Computed values

Compound & Symmetry & System & lab value & Method & Remark & Result \\
\hline
carbon & #227 & v_C defect & - & r2SCAN with HSE06 band edges & - & zero phonon line (electron capture at charge 0) 3.22 eV; mean phonon energy (electron capture at charge 0) 121 meV \\
HfTaNi6 & P-6m2 & - & - & DFT-r2SCAN & - & density 12.05 g/cm³; energy above competing phases 14 meV/atom; cohesive energy 5.69 eV/atom; states at Fermi level 0.40 per eV per atom \\
Y3Rh2Cu & #164 & - & - & DFT-r2SCAN & - & colour CIELAB (L*) 73; colour CIELAB (a*) 6; colour CIELAB (b*) 9; colour CIELAB (C*) 11 \\
cristobalite-type BAsO4 & I-4 & holes & - & r2SCAN+SOC & - & Seebeck coefficient at 300 K (doping 1e+18 per cm³) 781 μV/K; Seebeck coefficient at 300 K (doping 1e+19 per cm³) 583 μV/K; Seebeck coefficient at 300 K (doping 1e+20 per cm³) 386 μV/K; Seebeck coefficient at 300 K (doping 1e+21 per cm³) 199 μV/K \\
V2WO8 & #35 & - & - & r2SCAN+rVV10 & - & calculated band gap 1.35 eV \\
MgCd6Te7 & R3m & - & - & DFT-HSE06 & - & calculated widest gap near the Fermi level 1.655 eV; calculated gap between filled and empty levels 1.655 eV \\
ScRhPdCu & #47 & - & - & DFT-r2SCAN & - & nearest neighbours (Pd–Cu) 2.68 Å; nearest neighbours (Sc–Rh) 2.68 Å \\
bilayer of TiOBr & - & - & - & r2SCAN+rVV10 & - & work of separation 0.238 J/m²; shear stiffness 16.6 GPa/nm; gap between the layers' outermost nuclei 2.900 Å \\
RbSnSe2S & #2 & T = 300 K & - & r2SCAN+rVV10 & - & frequency below which heat is carried (50%) 25 cm-1; frequency below which heat is carried (90%) 132 cm-1 \\
Y2Si & #62 & - & - & DFT-r2SCAN & - & field gradient Vzz (Si) 1.72 ×10²¹ V/m²; field gradient's asymmetry (Si) 0.74 \\
B2 cobalt monoaluminide & - & +4.5% shear, axes [001] and [110] & - & DFT-HSE06 & - & density of states within about 0.2 eV of the Fermi level 0.199 states/eV per atom; mean Fermi velocity 3.625 10⁵ m/s; energy relative to the unstrained cell 12.02 meV/atom; shear stress 7.706 GPa \\
Ca3Au2Ge4 & #12 & - & - & DFT-r2SCAN & - & elastic constant (C44) 34.2 GPa; elastic constant (C55) 39.9 GPa; elastic constant (C66) 34.0 GPa; elastic constant (C15) -17.7 GPa; elastic constant (C25) -20.7 GPa; elastic constant (C35) -24.6 GPa \\
gallium monobromide & #12 & - & - & DFT-HSE06 & - & calculated layer band gap 1.46 eV \\
Mn3FeSn2(PO4)6 & #1 & - & - & DFT-HSE06 & - & calculated least direct gap 1.53 eV; calculated band gap with spin-orbit coupling 1.45 eV \\
VIrGe & F-43m & - & - & DFT-r2SCAN & - & isochoric specific heat at 298 K 0.217 J/(g K) \\
Suzuki-type Li6VCl8 & - & - & volume 18.18 Å³/atom (diffraction) & r2SCAN+U & - & volume 18.0 Å³ per atom \\
Ca2RuF8 & C2/m & - & - & DFT-r2SCAN & - & Neel temperature 2.6 K; mean field temperature 5.5 K; Curie Weiss temperature -7.4 K; magnon bandwidth 1.7 meV; fastest magnon speed 0.99 km/s; slowest magnon speed 0.31 km/s \\
CoMnAlO4 & #91 & T = 300 K & - & r2SCAN+U & - & frequency below which heat is carried (50%) 84 cm-1; frequency below which heat is carried (90%) 147 cm-1 \\
HfN on ZnO(10-10) & - & - & - & r2SCAN with HSE06 band edges & this method failed its lab check & electron barrier -0.20 eV; hole barrier 2.70 eV \\
NbRh4Al5 & P4/mmm & - & - & BLYP & - & calculated band gap 0.00 eV \\
AuZnGa4 & #16 & - & - & DFT-r2SCAN & - & states at the Fermi level per eV per atom of its element (Au 5d) 0.10; states at the Fermi level per eV per atom of its element (Zn 3d) 0.011; states at the Fermi level per eV per atom of its element (Ga 4s) 0.093; states at the Fermi level per eV per atom of its element (Ga 4p) 0.29 \\
Ti6O2N & #58 & - & - & DFT-r2SCAN & - & field gradient Vzz (O) -0.55 ×10²¹ V/m²; field gradient's asymmetry (O) 0.30; quadrupole coupling size (O) 0.341 MHz; highest NQR line (O) 0.101 MHz; field gradient Vzz (N) 0.33 ×10²¹ V/m²; field gradient's asymmetry (N) 0.89 \\
Ca2Sn2Bi & #127 & - & - & r2SCAN+rVV10 & - & formation energy -0.65 eV per atom \\
2H-silver aluminium oxide & - & - & - & DFT-r2SCAN & - & lowest optical phonon at the zone centre (negative if imaginary) 47.58 cm⁻¹; mean lattice thermal conductivity at 300 K 42.10 W/(m K); lattice thermal conductivity across the c axis at 300 K 44.87 W/(m K); mean lattice thermal conductivity at 300 K with a single isotope of each element 42.62 W/(m K) \\